First-principles data

Calculations on BaMg2Ga3 (Cmcm) with r2SCAN yield a real part of the dielectric function at 633 nm of -0.18 and an imaginary part of the dielectric function at 633 nm of 27.
With r2SCAN, we obtain for HfB₂ on top of AlSb (110) an interfacial energy of 2.17 J/m^2.
Calculations on Ti5Fe2GaC5 (P4/mmm) with PBEsol yield a bulk modulus K of 224 GPa.
Calculations on ZrAl₄C₄ (P3̄m1) with r2SCAN yield a phonon band center of 450 cm^-1, a T_D derived from the average phonon frequency of 863 K, a largest phonon band gap of 22 cm^-1, a ZPVE of 83.6 meV per atom and a specific isochoric heat capacity c_v at T = 298 K of 0.616 J/(g K).
With r2SCAN+rVV10, we obtain for Pnma IrGe (001) with a Fm3̄m Al (111) overlayer, coincidence cell 4 an interfacial work of separation of 2.67 J/m^2, a smallest cross-interface atomic separation of 2.51 angstrom and a contact potential difference (CPD) of -0.682 eV.
With revPBE, we obtain for tetragonal BiOI (P4/nmm) (remark: it relaxed far from the starting structure; without LO-TO splitting) a top zone-centre optical mode of 440 cm^-1.
With r2SCAN, we obtain for AuNpN (P4/nmm) a mean Au Bader volume of 25.1 Å³, a mean Np Bader volume of 17.7 Å³ and a mean N Bader volume of 11.7 Å³.
Calculations on CoAsO₄ (C2/m) (at 2 GPa) with B1WC yield a computed smallest direct gap of 3.707 eV.
Calculations on KAlTe₂ (P4₂/m) (+3% biaxial strain in the (001) plane, other dimensions held) with rVV10 yield a computed E_g of 1.81 eV.
With r2SCAN, we obtain for Tb3ReO7 (Amm2) a bulk modulus K of 145 GPa.
With r2SCAN, we obtain for a disordered solid solution of Rh₀.₇₆₇Ni₀.₂₃₃Al (Pm3̄m) an E_f of -1.03 eV/atom.
Calculations on GaS (R3̄m) (+2% biaxial strain in the (10-10) plane, other dimensions held) with MN12-SX yield a computed E_g of 2.49 eV. As measured, GaS (3-layer polytype, R-3m) has a band gap of 2.55 eV (film, room-temperature photoluminescence).
Calculations on Cs₂KTlCl₄ (P2/m) with r2SCAN+rVV10 yield an electron effective mass along b of 0.50 mₑ, an electron effective mass along a direction 8° from [101] of 0.64 mₑ and an electron effective mass along a direction 8° from [101̄] of 1.4 mₑ.
Calculations on La₄YAg₅ (P4/mmm) with r2SCAN (remark: metallic, and in good metals electrons carry most of the heat) yield a bulk-to-shear modulus ratio of 2.97, a longitudinal speed of sound of 3.38 km/s, a shear sound velocity of 1.63 km/s, a mean sound speed of 1.83 km/s, a Debye temperature θ_D of 182 K and a κ_ph,min of 0.41 W m⁻¹ K⁻¹.
With PBEsol, we obtain for BaAg₂As₂ (I4/mmm) (at 1 GPa) a cell volume per atom of 22.3 A^3/atom. Experimentally, BaAg2As2 (I4/mmm) at ambient pressure has a volume of 23.02 Å³/atom (295 K, diffraction).
With r2SCAN+rVV10 with HSE06 band edges, we obtain for the P6₃/mmc Na₃As (101̄1)/I4/mmm Ba₂ZrS₄ (001) heterojunction a VBO (Na₃As − Ba₂ZrS₄) of 1.53 eV and a CBO (Na₃As − Ba₂ZrS₄) of 0.886 eV.
Calculations on MgK₂ZnH₅F (I4mm) with PBEsol (remark: doubtful: the cell and its end members may not have kept one structure) yield a mixing energy relative to MgK₂ZnF₆ and MgK₂ZnH₆ in the Fm3̄m structure of -8.971 meV per atom.
Calculations on a germanium vacancy defect (Vac_Ge) in Cd₂GeSiP₄ (I4̄) with HSE06 yield a (+/2+) thermodynamic transition level above the valence band edge of 0.69 eV, a (+/2+) thermodynamic transition level below the conduction band edge of 1.40 eV, a (0/+) thermodynamic transition level above the valence band edge of 0.70 eV, a (0/+) thermodynamic transition level below the conduction band edge of 1.39 eV, a (-/0) thermodynamic transition level above the valence band edge of 1.73 eV and a (-/0) thermodynamic transition level below the conduction band edge of 0.35 eV.
Calculations on the Ba₃GeO (010) surface (Pnma) (half a plane of Ba termination above BaGe, from the bulk band edges) with r2SCAN+rVV10 yield a valence band maximum below the vacuum level of 2.23 eV.
Calculations on a largely disordered Al gate on a-HfO₂, with 7 O/nm² at the interface with r2SCAN with HSE06 band edges (remark: a learned potential made the glass; doubtful) yield a hole injection barrier of 4.508 eV.
Calculations on the Sc (101̄0)–single-layer SnS interface with r2SCAN+rVV10 (remark: the sheet didn't stay whole) yield a work of separation without relaxation of 4.40 J/m^2, a work function Φ of the contact of 3.65 eV and a change in vacuum level upon adsorption of the 2D material of 0.366 eV.
Calculations on electron carriers in ullmannite-type BiIrTe with r2SCAN with spin–orbit coupling (remark: The undoped crystal's own electrons and holes change the coefficient by 10 μV/K or more up to 10¹⁸ per cm³ at 600 K and up to 10¹⁹ at 900 K, and the second set's often at heavier doping and lower temperature too. Those values hang on the gap, and on giving electrons and holes the same relaxation time. r2SCAN usually makes a gap too narrow. HSE06 gives these bands a gap of 0.86 eV) yield a maximum PF/τ at 300 K of 22 ×10¹⁰ W/(m K² s), a maximum PF/τ at 600 K of 65 ×10¹⁰ W/(m K² s) and a maximum PF/τ at 900 K of 100 ×10¹⁰ W/(m K² s).
Calculations on electrons in Sr2ScTaS6 (P21/c) with HSE06 with spin–orbit coupling yield an absolute Seebeck coefficient S(T = 900 K) at doping level N = 1e+18 cm⁻³ of -698 uV/K, an absolute Seebeck coefficient S(T = 900 K) at doping level N = 1e+19 cm⁻³ of -500 uV/K, an absolute Seebeck coefficient S(T = 900 K) at doping level N = 1e+20 cm⁻³ of -304 uV/K and an absolute Seebeck coefficient S(T = 900 K) at doping level N = 1e+21 cm⁻³ of -119 uV/K.
With r2SCAN+rVV10, we obtain for MgHg₂Se₂S (Cmc2₁) a bulk-to-shear modulus ratio of 3.84, a longitudinal speed of sound of 3.40 km/s, a shear sound velocity of 1.49 km/s, a mean sound speed of 1.69 km/s, a Debye temperature θ_D of 168 K and a κ_ph,min of 0.40 W m⁻¹ K⁻¹.
With r2SCAN+U, we obtain for SrMnAsO₆ (P312) a stiffness coefficient c11 of 228 GPa, a stiffness coefficient c12 of 129 GPa, a stiffness coefficient c13 of 60.8 GPa, a stiffness coefficient c33 of 139 GPa, a stiffness coefficient c44 of 44.1 GPa and a stiffness coefficient c15 of 24.7 GPa.
Calculations on BaSi2 (P6/mmm) (-0.5% uniaxial strain along [11-20]) with LDA yield a lowest optical phonon frequency at Γ (imaginary shown as negative) of -83.17 cm^-1.
With r2SCAN+U shifted to the HSE06 gap, we obtain for Li3Co9O16 (P1) a principal refractive index at 589 nm (43° from b) of 2.89, a real part of the refractive index at 589 nm with the electric field 46° off the a axis of 3.05 and a RI at 589 nm (15° from the c axis) of 3.39.
Calculations on Au₃Ge (I4/mmm) with r2SCAN yield a stiffness coefficient c11 of 137 GPa, a stiffness coefficient c12 of 117 GPa, a stiffness coefficient c13 of 123 GPa, a stiffness coefficient c33 of 147 GPa, a stiffness coefficient c44 of 21.8 GPa and a stiffness coefficient c66 of 2.4 GPa.
With r2SCAN, we obtain for TiV₂Cr (P4/mmm) an Im ε_inter at ħω = 0.5 eV of 54, an Im ε_inter at ħω = 0.75 eV of 38, an Im ε_inter at ħω = 1 eV of 23, an Im ε_inter at ħω = 1.25 eV of 19, an Im ε_inter at ħω = 1.5 eV of 17 and an Im ε_inter at ħω = 2 eV of 19.
With r2SCAN, we obtain for TiNbPd (P3̄m1) a principal component of the electric field gradient at the titanium site of 0.71 ×10²¹ V/m², an EFG asymmetry (Ti) of 0.00, a Ti quadrupolar coupling constant C_Q (absolute value) of 4.23 MHz, a highest Ti NQR frequency of 0.905 MHz, a principal component of the electric field gradient at the niobium site of -5.85 ×10²¹ V/m² and an EFG asymmetry (Nb) of 0.00.
Calculations on CsK₂BP₂ (C2/c) with r2SCAN+rVV10 yield an electron effective mass of 0.56 mₑ.
Calculations on TiW₂O₈ (C2/c) with r2SCANh yield a net spin moment of 0.00 μB/atom.